For hydrogen, the first ionization potential is 1312 kJ/mol.

Tables give the first ionization potential of technetium as 687 kJ/mol.

The first ionization potential of copper is 745 kJ/mol.

For Bk, the first ionization potential is 598 kJ/mol.

The first ionization potential of the krypton atom is 1351 kJ/mol.

For phosphorus, the first ionization potential is 1012 kJ/mol.

In the gas phase, germanium has a first ionization potential of 762 kJ/mol as a free atom.

Tables give the first ionization potential of lanthanum as 538 kJ/mol.

For platinum, the first ionization potential is 864 kJ/mol.

The first ionization potential of ruthenium is 710 kJ/mol.